Simulation summary

When BaBr₄Pb (space group P2/c) is calculated with r2SCAN+rVV10, the crystal density is 5.07 g/cm3, the signed distance to the hull of all other phases (positive above) is 37 meV per atom and the atomization energy per atom is 3.65 eV per atom.

We ran HSE06 on IMnSbSe₂ (space group C2/m) and found that its maximum local spin moment is 4.473 Bohr magnetons.

We ran PBE+D3 on hexagonal close-packed Mg (+1% biaxial strain in the (0001) plane) (remark: doubtful) and found that its mean magnitude of the group velocity on the Fermi surface is 9.183 10⁵ m/s.

We ran PBEsol on wurtzite BeO (space group P63mc) (at 12 GPa) and found that its electron band mass is 0.63 mₑ.

When β-AgBiSe₂ is calculated with derived from perturbation theory for the dielectric response (r2SCAN), the maximum refractive index n over all polarization directions is 4.52 and the average Born effective charge of Bi is 5.56 e.

We ran PBEsol on NbAs2 (space group C2/m) and found that its incompressibility is 139 GPa.

When Cu3Au-type InPt₃ is calculated with r²SCAN, the solar absorptivity of a planar surface is 38 %, the plasmonic figure of merit −ε′/ε″ at 633 nm is 0.00, the R at 633 nm is 64 %, the light transmittance τv of a layer of thickness 10 nm under daylight illumination is 12 %, the difference in reflectivity between polarization directions at a wavelength of 633 nm is 0 points and the mean imaginary relative permittivity ε″ due to interband transitions in the 800–2500 nm range is 26.8.

We ran PET-OMAD-S (machine-learned potential) on ordered InP₀.₇₅As₀.₂₅ (space group P4̄m2) and found that its Hill-averaged shear modulus GH is 29.83 GPa, its isotropic Young's modulus in the Voigt–Reuss–Hill (VRH) scheme is 77.18 GPa, its elastic constant C11 is 109.2 GPa, its elastic constant C12 is 28.96 GPa, its elastic constant C13 is 49.44 GPa and its elastic constant C33 is 86.81 GPa.

We ran r2SCAN+rVV10 on Hf2(CN2)N2 (space group Immm) and found that its net spin moment is 0.00 μB/atom.

We ran PBEsol on MoSi₂Ti (space group P2₁/m) and found that its formation enthalpy is -0.58 eV per atom.

We ran HSE06 on S₂SbTl (space group P2₁/m) and found that its calculated energy band gap is 1.45 eV. As measured, S2SbTl (P-1) has a band gap of 1.67 eV (direct).

We ran PBE on CdEuPd (space group Pnma) and found that its maximum local magnetic moment is 6.74 Bohr magnetons, its magnetization is 1.14 T, its spin polarization ratio at the Fermi energy (absolute value) is 42 % and its energy by which FM order is favored over the best competing order is 3 meV per magnetic atom.

When BaCsO₆ReSr (space group Pc) is calculated with r²SCAN, the cell volume per atom is 16.2 A^3/atom.

When CuLi₂Sn (space group F4̄3m) is calculated with rVV10, the cell volume per atom is 16.0 A^3/atom. Experiment gives it a volume of 15.49 Å³/atom (diffraction).

When B₂BaO₆Zr (space group R3̄c) is calculated with PBE, the formation enthalpy is -2.94 eV per atom.

We ran r2SCAN+D4 on Cl₃H₃NP (space group Cm) and found that its formation enthalpy is -0.62 eV per atom.

We ran DD-RSH-CAM with spin-orbit coupling on ClNO₂Rb₂ (space group Pmc2₁) and found that its calculated energy band gap is 7.71 eV.

We ran r²SCAN on La3CdHg2 (space group P-3m1) and found that its electronic density of states near the Fermi level (within about 0.4 eV) is 1.062 states/eV per atom and its energy of mixing ΔE_mix (reference states: LaCd and LaHg, both in space group Pm3̄m) is 0.775 meV per atom.

When BeFe₃HfTa (space group P3̄m1) is calculated with r²SCAN, the formation enthalpy is -0.18 eV per atom.

We ran r²SCAN on Pt₂Sn₂Y (space group P2₁/m) and found that its formation enthalpy is -0.84 eV per atom.

We ran HSE06+D3(BJ) on cubic BAs (space group F-43m) and found that its calculated smallest valence-to-conduction band gap at the same k-point is 4.129 eV. Experimentally, it has a smallest direct gap of 4.12 eV (298 K, ellipsometry).

When lithium-doped CuBr containing 30 mol% CuI, with a dopant concentration of 10^15 cm⁻³, grown at 200 °C and anion share 1 is calculated with HSE (33% exact exchange) defect energies in mass action (remark: an upper limit), the log10 of the compensating charge density in cm⁻³ is 12.

We ran r²SCAN on N₇Ta₃Ti₄ (space group R3) and found that its net spin moment is 0.00 μB/atom.

We ran LDA on gersdorffite-P213 (AsNiS) and found that its cell volume per atom is 14.4 A^3/atom. Experiment gives it a volume of 15.34 Å³/atom (diffraction).

When AlCu (space group R3̄m) (on the lattice of PtCu) is calculated with PBEsol, the mean nearest-neighbour (NN) spacing is 2.635 Å and the mean bond length between the Al site and its 12 nearest neighbours is 2.667 Å.

When Cu3PSe4 (space group Pmn21) (temperature: 300) is calculated with Boltzmann equation in PET-MAD, on a structure that the potential relaxed and DFT didn't, the average lattice thermal conductivity at room temperature from the Boltzmann transport equation with a machine-learned potential is 2.91 W m-1 K-1, the κL along the highest-κL direction (BTE, MLIP, 300 K) is 3.26 W m-1 K-1, the MLIP-BTE phonon thermal conductivity at room temperature, minimised over all directions is 2.57 W m-1 K-1, the max-to-min anisotropy ratio of the phonon thermal conductivity at room temperature from BTE calculations with a machine-learned force field is 1.27, the κL,avg (300 K, isotopically pure, BTE, MLIP) is 2.92 W m-1 K-1 and the average phonon linewidth-to-frequency ratio at room temperature from the Boltzmann transport equation with a machine-learned interatomic potential is 3.3 %.

We ran r2SCAN+rVV10 on LiH7S4O16 (space group P-1) and found that its crystal density is 2.24 g/cm3, its signed distance to the hull of all other phases (positive above) is 15 meV per atom and its atomization energy per atom is 4.04 eV per atom.

We ran PBEsol on Heusler AlCu₂Zr and found that its incompressibility is 141 GPa.

We ran PBEsol on OsSi (space group Pm-3m) and found that its formation enthalpy is -0.42 eV per atom. In the lab, OsSi (P213) shows a formation enthalpy of -65.2 kJ/mol (298 K).

When rutile GeO2 (space group P42/mnm) (at 6 GPa) is calculated with GW (G₀W₀@PBE), the calculated smallest valence-to-conduction band gap at the same k-point is 4.025 eV. Measurements on GeO2 (rutile, P42/mnm) at ambient pressure find a band gap of 4.6 eV (single crystal, spectroscopic ellipsometry).

We ran a test of r2SCAN+U's magnetic order (no splitting calculated) on F₆FeMn (space group P2/c) and found that its mean altermagnetic spin-splitting energy calculated with the HSE06 hybrid functional is 0.000 eV.

When NbO (space group Pm3̄m) is calculated with SCAN, the electronic density of states near the Fermi level (within about 0.2 eV) is 0.335 states/eV per atom.